When rhombohedral Al2AsP (space group R-3m, No. 166) is calculated with DFT-LDA, the Debye temperature derived from elastic moduli is 459.2 K.
When orthorhombic CsAuTe (space group Pmma, No. 51) is calculated with rev-vdW-DF2, the net magnetic moment μ is 0.00 μB per atom.
When hexagonal Ba12Cr10O25(BO3)2 (space group P-6, No. 174) is calculated with r2SCAN+U, the calculated smallest valence-to-conduction band separation at the same k-point is 1.36 eV.
We ran DD-r2SCANH with spin-orbit coupling on NH4In2I3 (space group P-42m) and found that its energy by which the lowest direct gap exceeds the band gap with the DD-r2SCANH functional is 0.43 eV.
We ran DFT-LDA on hexagonal ThRu3Si2 (space group P6/mmm, No. 191) (compare: mixture) and found that its DFT-LDA atomic volume is 15.79 Å³ per atom and its LDA formation energy is -0.743 eV atom⁻¹.
When tetragonal Li5Al3Si2P2 (space group P4_2/nmc, No. 137) is calculated with a calculation of effective masses (r2SCAN on HSE06's structure, without spin-orbit coupling), the absolute VBM offset between spin channels is 0.00 eV and the larger of mean me* and mean mh* at the r²SCAN level is 0.45 m_e.
When tetragonal Li4UO5 (space group I4/m, No. 87) is calculated with r2SCAN+rVV10, the net magnetic moment μ is 0.00 μB per atom.
We ran PET-OMAD-S (machine-learned potential) on rock salt hafnium carbide and found that its volume per atom is 12.2 Å³ per atom.
When alpha-quartz-type gallium arsenate is calculated with r2SCAN+rVV10, the volume per atom is 13.3 Å³ per atom. In the lab, it shows a volume of 13.63 Å³/atom (293 K, diffraction).
When tetragonal HfBeB (space group I4_1md, No. 109) is calculated with PBEsol with the coupling to phonons, the Sommerfeld coefficient is 4.03 mJ/(mol K²).
We ran r2SCAN meta-GGA on hexagonal SrPt3Zn2 (space group P6/mmm, No. 191) and found that its formation energy is -0.83 eV atom⁻¹.
When monoclinic Ni9O8F2 (space group C2/m, No. 12) is calculated with r2SCAN+U, the density is 6.27 g cm⁻³ and the energy relative to competing phases is 33 meV atom⁻¹.
When orthorhombic Ca3BN3 (space group Cmcm, No. 63) is calculated with r2SCAN meta-GGA, the net magnetic moment μ is 0.00 μB per atom.
We ran r2SCAN+U on monoclinic ScCrF5 (space group C2/c, No. 15) and found that its density is 3.08 g cm⁻³ and its energy relative to competing phases is 28 meV atom⁻¹.
We ran DFT (PBEsol) on tetragonal AgInTe2 (silver indium telluride) (space group I-42d, No. 122) and found that its lattice parameter a is 6.431 Å, its c lattice constant is 12.77 Å, its density is 6.011 g cm⁻³ and its avg. NN distance rNN is 2.762 Å. When it is measured, a = 6.42, c = 12.59 Å (chalcopyrite, 298 K) and the density is 6.08 g/cm³ (chalcopyrite).
We ran DFT (PBE) on Hf3Rh2IrBi3 (space group I-4m2) and found that its volume per atom is 22.2 Å³ per atom.
When LiAgSnF6 (space group P-31c) is calculated with r2SCAN meta-GGA, the density is 4.85 g cm⁻³, the energy relative to competing phases is 68 meV atom⁻¹ and the cohesive energy is 3.90 eV atom⁻¹.
We ran DFT-LDA on a 2D sheet of tetragonal LiOH (lithium hydroxide) (space group P4/nmm, No. 129) (layer number N = 1) and found that its cleavage energy Ecl is 0.32 J m⁻².
We ran r2SCAN meta-GGA on tetragonal BaMnAsF (space group P4/nmm, No. 129) and found that its density is 5.44 g cm⁻³, its energy relative to competing phases is -36 meV atom⁻¹ and its cohesive energy is 4.48 eV atom⁻¹.
When trigonal BaNi2F6 (space group P-31m, No. 162) is calculated with r2SCAN+U, the density is 4.48 g cm⁻³ and the energy relative to competing phases is 28 meV atom⁻¹.
When orthorhombic Gd2Ni3B6 (space group Cmmm, No. 65) is calculated with DFT (PBEsol), the mean linear thermal expansion coefficient at room temperature (full QHA, PBEsol) is 8.2 ppm/K and the proportion of the expansion from γ > 0 modes offset by γ < 0 modes at room temperature in PBEsol is 0.0 %.
We ran HSE06 hybrid DFT on triclinic Ac6PtI10 (space group P-1, No. 2) and found that its calculated smallest valence-to-conduction band separation at the same k-point is 0.70 eV.
We ran HSE06 hybrid DFT on In2SbBi (space group R3m) and found that its calculated band gap Eg is 0.00 eV.
We ran PET-OMAD-S (machine-learned potential) on D019 Ti3Ga (space group P6_3/mmc, No. 194) and found that its K0 is 129 GPa.